Simulation summary

At the DFT-r2SCAN level, monoclinic Cu₂Cs₂F₇ [C2/m, no. 12] shows a volume per atom of 17.1 A^3/atom.
At the DFT-r2SCAN level, orthorhombic Zr₃NbN₄ [Pmmm, no. 47] shows a volume per atom of 11.7 A^3/atom.
According to DFT-r2SCAN, rhombohedral Zn₂Ni₉Y [R3̄m, no. 166] has a formation energy from the elements of -0.15 eV atom⁻¹.
According to r2SCAN+rVV10 shifted to the HSE06 gap, rhombohedral LuCsSe₂ [R3̄m, no. 166] has a n∞ of 2.31, an ion-clamped dielectric constant of 5.32, a n at 589 nm of 2.44, a Δn (long-wavelength limit) of 0.057, a birefringence at a wavelength of 589 nm of 0.080 and a V-number of 12.
According to DFT-r2SCAN, Zr3PdZn2 [P4mm] has an electric field gradient Vzz at Pd of -2.45 ×10²¹ V/m², a η of the EFG at Pd of 0.00, an absolute value of eQV_zz/h at the palladium nucleus of 39.0 MHz and a max. NQR freq. (Pd) of 11.7 MHz.
According to DFT-HSE06, tetragonal In₂HgSrGe [I4mm, no. 107] (-0.8% equibiaxial strain in (110)) has a strain energy per atom of 0.660 meV per atom and an average in-plane normal stress (+ tensile, − compressive) of -0.446 GPa.
At the r2SCAN shifted to the HSE06 gap level, monoclinic ZrRh₂Na₂O₆ [C2/m, no. 12] shows a refractive index at 589 nm normal to the ab plane of 1.99, a refractive index for 589 nm light polarised parallel to the b-axis of 2.30 and a na(589 nm) of 2.32.
At the PET-MAD-S 1.6 (machine-learned potential) level, Zn2Sn2Ge2P2BiAs [P1] (2 + 2 superlattice) shows a formation energy from the elements of 0.02 eV atom⁻¹.
At the r2SCAN+rVV10 level, C13H9ClO2 [P-1] shows a G-modulus of 4.3 GPa, an E of 11.5 GPa, a Poisson's ratio σ of 0.34, a theoretical density of 1.53 g/cm3, a bulk modulus under hydrostatic loading of 11.7 GPa and a universal elastic anisotropy index of 2.4.
At the r2SCAN+rVV10 level, the ScAl₃N₄(010) [wurtzite (11-20)]/Cr₂O₃(011̄2) interface shows a work of separation per unit area of 3.42 J/m^2, a shortest distance across the interface of 1.84 Å and an interface dipole Δ of -0.743 eV.
At the DFT (LDA) level, orthorhombic Bi₃AlGa₃N [Pmm2, no. 25] (remark: doubtful: it includes the strain energy of another functional's geometry) shows a formation energy from the elements of -0.05 eV atom⁻¹.
According to vdW-DF2, Ca3SiO [Pnma] (-2.25% uniaxial strain along [100], other dimensions held) has a theoretical Eg (direct) of 0.334 eV. In experiments on unstrained Ca3SiO (Pnma), the band gap is 0.87 eV (powder, diffuse reflectance).
At the BEEF-vdW level, monoclinic Co₄Hf₃Ge₂Si₂ [C2/m, no. 12] shows an average DOS within approximately ±0.4 eV of the Fermi level of 0.649 states/eV per atom.
At the HSE12 level, a (100)-oriented surface of tetragonal Zn₂LaMg₂ [I4/mmm, no. 139] (thickness t = 4.3 Å) shows a workfunction of 3.33 eV.
At the r2SCAN+rVV10 level, a (100)-oriented surface of monoclinic SiTeS [P2₁/c, no. 14] (terminated by Te over S, from the bulk band edges) shows an E_vac − E_CBM of 3.60 eV.
According to DFT-r2SCAN, orthorhombic AlCu₂Y₆ [Immm, no. 71] has a dNN(Cu–Cu) of 2.41 Å, a shortest Y–Cu distance of 2.77 Å and a shortest Y–Al distance of 3.07 Å.